Computed values

| compound | space group | functional | remark | result | experiment |
|---|---|---|---|---|---|
| rhombohedral CeNaON | R$\bar{3}$m | hybrid DFT (HSE06) | - | calculated E$_{g}$^dir 2.33 eV; calculated SOC-corrected band gap 2.21 eV | - |
| trigonal Ba$_{3}$Te$_{2}$S | P$\bar{3}$m1 | r2SCAN+rVV10 | - | calculated E$_{g}$^dir 2.20 eV; calculated SOC-corrected band gap 1.63 eV | - |
| Fr2TlInCl6 | Fm-3m | hybrid DFT (HSE06) | - | calculated E$_{g}$^dir 4.00 eV; calculated SOC-corrected band gap 3.19 eV; calculated smallest direct gap including spin–orbit coupling (SOC) 3.91 eV | - |
| triclinic SnAu$_{2}$K$_{2}$S$_{4}$ | P$\bar{1}$ | hybrid DFT (HSE06) | - | calculated E$_{g}$^dir 2.91 eV; calculated SOC-corrected band gap 2.61 eV; calculated smallest direct gap including spin–orbit coupling (SOC) 2.83 eV | band gap = 2.78 eV |
| monoclinic WSb$_{2}$O$_{6}$ | Pc | hybrid DFT (HSE06) | - | calculated E$_{g}$^dir 2.87 eV | WSb2O6 (P-1): band gap = 2.42 eV (nanostructure, UV-vis absorption edge of a suspension) |
| triclinic CuC$_{12}$As$_{4}$N$_{12}$F$_{31}$ | P1 | HSE06+D3 | - | calculated E$_{g}$^dir 2.86 eV; crystal density 2.58 g/cm³ | - |
| BaGa2Se4 | I422 | hybrid DFT (HSE06) | - | calculated E$_{g}$^dir 3.11 eV; calculated SOC-corrected band gap 2.68 eV; calculated smallest direct gap including spin–orbit coupling (SOC) 3.10 eV | - |
| Rh2O3(II)-type In$_{2}$O$_{3}$ | - | DFT (r2SCAN) | - | calculated E$_{g}$^dir 1.58 eV | In2O3 (Ia-3): band gap = 2.6 eV |
| tetragonal Be$_{2}$GeS$_{4}$ | I$\bar{4}$2m | hybrid DFT (HSE06) | - | calculated E$_{g}$^dir 3.84 eV; calculated SOC-corrected band gap 3.10 eV | - |
| trigonal CoPmLi$_{2}$H$_{8}$ | P$\bar{3}$m1 | hybrid DFT (HSE06) | 4f levels left out | calculated E$_{g}$^dir 2.78 eV | - |
| rhombohedral AgSbSe$_{2}$ | R$\bar{3}$m | hybrid DFT (HSE06) | - | calculated E$_{g}$^dir 0.97 eV; calculated SOC-corrected band gap 0.22 eV; calculated smallest direct gap including spin–orbit coupling (SOC) 0.90 eV | AgSbSe2 (Fm-3m): band gap = 0.58 eV (298 K) |
| tetragonal Cd$_{2}$GeSiP$_{4}$ | I$\bar{4}$ | hybrid DFT (HSE06) | - | calculated E$_{g}$^dir 2.08 eV; calculated SOC-corrected band gap 2.07 eV | - |
| NaCaMnCl5 | C2/c | hybrid DFT (HSE06) | - | calculated E$_{g}$^dir 5.77 eV | - |
| 6H-MnRbCl$_{3}$ | - | hybrid DFT (HSE06) | - | calculated E$_{g}$^dir 5.53 eV | - |
| tetragonal CuBi$_{2}$O$_{4}$ | I4cm | hybrid DFT (HSE06) | - | calculated E$_{g}$^dir 3.35 eV; calculated SOC-corrected band gap 3.21 eV | CuBi2O4 (P4/ncc): optical gap = 1.76 eV (UV-vis absorption edge) |
| Cu2GaAlSe2S2 | C2 | B3LYP | - | calculated E$_{g}$^dir 2.28 eV; calculated SOC-corrected band gap 2.26 eV; crystal density 4.34 g/cm³; energy relative to competing phases 33 meV per atom | - |